Calculated properties

Q: What does r2SCAN meta-GGA give for the (101) surface of FeCo3Ga2 (P4/mmm) (10.8 Å film) (remark: doubtful)?
A: The spin polarisation near the Fermi level is -0.39 %.

Q: What does r2SCAN meta-GGA give for IrFe₃N (Pm3̄m, No. 221)?
A: The spin polarisation near the Fermi level is -62.57 %, the highest zone-centre vibration of the computed cell is 677.2 cm⁻¹ and the largest spin moment on one atom is 2.789 μB.

Q: What does r2SCAN meta-GGA give for yttrium ruthenate pyrochlore?
A: The spin polarisation near the Fermi level is -94.22 % and the largest spin moment on one atom is 1.604 μB.
Measurements on it find an ordered moment of 1.36 μB (cubic pyrochlore, for Ru, neutron powder diffraction).

Q: What does DFT (PBEsol) give for CrAu₂O₂ (P3̄m1, No. 164) ((0001) plane strained biaxially by +0.5%)?
A: The spin polarisation near the Fermi level is 86.36 %, the largest spin moment on one atom is 2.291 μB, the energy relative to the unstrained cell is 0.514 meV/atom and the mean in-plane stress, positive in tension is 1.411 GPa.

Task: estimate the r2SCAN meta-GGA result for Fe at the Nb position (Fe_{Nb}) in Co₂Nb (Fd3̄m, No. 227) (1 out of 8).
Answer: spin polarisation near the Fermi level -13.33 % and largest spin moment on one atom 2.977 μB

Q: What does rev-vdW-DF2 give for ReMoS₃Se (P3m1, No. 156)?
A: The spin polarisation near the Fermi level is 9.88 % and the largest spin moment on one atom is 0.351 μB.

Q: What does HSE06 hybrid DFT give for the (110) surface of MnAgAl2 (P4/mmm) (7.9 Å film) (remark: doubtful)?
A: The spin polarisation near the Fermi level is -23.22 %.

Q: What does DFT (PBEsol) give for Pd₁₂V₂NbTi (I4/mmm, No. 139) (remark: doubtful: the average over energy may be far from the value at the Fermi level itself, and can even change the other way)?
A: The spin polarisation near the Fermi level is 70.61 %.

Q: What does r2SCAN meta-GGA give for Al₅Cu₄Mn (P4/mmm, No. 123)?
A: The spin polarisation near the Fermi level is -13.25 % and the largest spin moment on one atom is 2.575 μB.

Task: estimate the DFT (PBEsol) result for Sn₂Tl₄FeSc₂ (I4/mmm, No. 139) (remark: doubtful).
Answer: spin polarisation near the Fermi level -38.16 %

Q: What does AM05 give for Sn₆Ga₂Mn (P6̄2m, No. 189) (remark: not the ground state; doubtful)?
A: The spin polarisation near the Fermi level is -12.84 %.